We ran DFT (r2SCAN) on RbTi2(PO4)3 [R-3c, #167] and found that its lattice parameter a is 8.331 angstrom and its lattice parameter c is 23.647 angstrom. Experimentally, RbTi2(PO4)3 (R-3c) has a = 8.29, c = 23.53 Å (295 K, diffraction).

We ran DFT-PBEsol on Mn3Co5Ni2 [P4/mmm] (remark: not the ground state) and found that its lattice parameter a is 2.433 angstrom and its lattice parameter c is 17.46 angstrom.

When chalcopyrite ZnGeAs2 [I-42d, #122] is calculated with hybrid DFT (HSE06), the lattice parameter a is 5.701 angstrom and the lattice parameter c is 11.209 angstrom. Experimentally, it has a = 5.672, c = 11.153 Å (chalcopyrite, 298 K).

When UHg2 [P6/mmm, #191] is calculated with DFT-PBEsol, the lattice parameter a is 5.061 angstrom, the lattice parameter c is 2.957 angstrom, the theoretical density is 16.18 g/cm3, the average nearest-neighbour interatomic distance is 2.934 angstrom, the shortest U–neighbor distance in the first coordination shell is 2.957 angstrom and the distance from U to its farthest first-shell neighbor is 3.275 angstrom. In the lab, UHg2 (P6/mmm) shows a = 4.99, c = 3.23 Å (C32) and a density of 15.29 g/cm³ (hexagonal).

When cubic BaZrO3 [Pm-3m, #221] is calculated with r2SCAN+D3, the lattice parameter a is 4.194 angstrom. In experiments on it, a = 4.2 Å (cubic perovskite).

When Ni6AlTe2 [I4mm, #107] (uniaxially strained by +3% along [001]) is calculated with DFT (r2SCAN), the lattice parameter a is 3.660 angstrom, the lattice parameter c is 19.38 angstrom, the theoretical density is 8.116 g/cm3, the average nearest-neighbour interatomic distance is 2.497 angstrom, the shortest Ni–neighbor distance in the first coordination shell is 2.474 angstrom and the distance from Ni to its farthest first-shell neighbor is 2.779 angstrom.

When Na2O2 [P-62m, #189] is calculated with DFT-PBE, the lattice parameter a is 6.282 angstrom and the lattice parameter c is 4.509 angstrom. Experimentally, Na2O2 (P-62m) has a = 6.22, c = 4.47 Å (hexagonal).

We ran DFT (r2SCAN) on CoAgInBi [Pmn21] (-0.75% uniaxial strain along [100]) and found that its lattice parameter a is 3.293 angstrom, its lattice constant b is 7.133 angstrom, its lattice parameter c is 6.970 angstrom, its theoretical density is 9.952 g/cm3, its average nearest-neighbour interatomic distance is 2.663 angstrom and its shortest In–neighbor distance in the first coordination shell is 2.634 angstrom.

When CO2 [P42/mnm, #136] (external pressure of 1.5 GPa) is calculated with HSE06+D3, the lattice parameter a is 4.132 angstrom, the lattice parameter c is 4.653 angstrom, the theoretical density is 1.840 g/cm3, the average nearest-neighbour interatomic distance is 1.161 angstrom, the shortest O–neighbor distance in the first coordination shell is 1.161 angstrom and the distance from O to its farthest first-shell neighbor is 1.161 angstrom. Experimentally, CO2 (cubic, Pa-3) at ambient pressure has a density of 1.56 g/cm³ (194 K).

When CoNi2InSb [P-6m2, #187] is calculated with DFT-PBEsol, the lattice parameter a is 4.124 angstrom, the lattice parameter c is 5.120 angstrom, the theoretical density is 9.093 g/cm3, the average nearest-neighbour interatomic distance is 2.461 angstrom and the average distance between Ni and its 11 nearest neighbours is 2.673 angstrom.

When epsilon-In2S3 is calculated with hybrid DFT (HSE06), the lattice parameter a is 6.587 angstrom and the lattice parameter c is 17.66 angstrom. Experimentally, it has a = 6.561, c = 17.57 Å (diffraction).

We ran DFT (r2SCAN) on Rb2Mg3GeP4 [C222] and found that its lattice parameter a is 5.989 angstrom, its lattice constant b is 14.33 angstrom, its lattice parameter c is 5.993 angstrom, its theoretical density is 2.843 g/cm3, its average nearest-neighbour interatomic distance is 2.694 angstrom and its average distance between Rb and its 20 nearest neighbours is 3.998 angstrom.

We ran HSEsol on eta-TiNi3 [P63/mmc] and found that its lattice parameter a is 4.988 angstrom and its lattice parameter c is 8.163 angstrom. As measured, TiNi3 (P63/mmc) has a = 5.101, c = 8.307 Å (D0_24).

We ran DFT (r2SCAN) on MgZrIn6 [P4/mmm, #123] and found that its lattice parameter a is 6.467 angstrom, its lattice parameter c is 4.402 angstrom, its theoretical density is 7.257 g/cm3 and its average nearest-neighbour interatomic distance is 3.168 angstrom.

When CsKAu2Se2 [Amm2, #38] is calculated with hybrid DFT (HSE06), the lattice parameter a is 6.920 angstrom, the lattice constant b is 6.994 angstrom, the lattice parameter c is 8.877 angstrom, the theoretical density is 5.595 g/cm3, the average nearest-neighbour interatomic distance is 2.781 angstrom and the average distance between K and its 13 nearest neighbours is 3.909 angstrom.

We ran DFT (r2SCAN) on ε-Bi2O3 (-2.4% (001) biaxial strain) and found that its lattice parameter a is 4.963 angstrom, its lattice constant b is 12.39 angstrom, its lattice parameter c is 5.650 angstrom, its theoretical density is 8.911 g/cm3, its average nearest-neighbour interatomic distance is 2.118 angstrom and its shortest O–neighbor distance in the first coordination shell is 2.102 angstrom. As measured, Bi2O3 (Pccn) has a = 4.955, b = 12.73, c = 5.585 Å (293 K, diffraction, on the paper's own axes). As measured, unstrained Bi2O3 (α (bismite), P21/c) has a density of 9.37 g/cm³ (calculated from unit cell, X-ray density).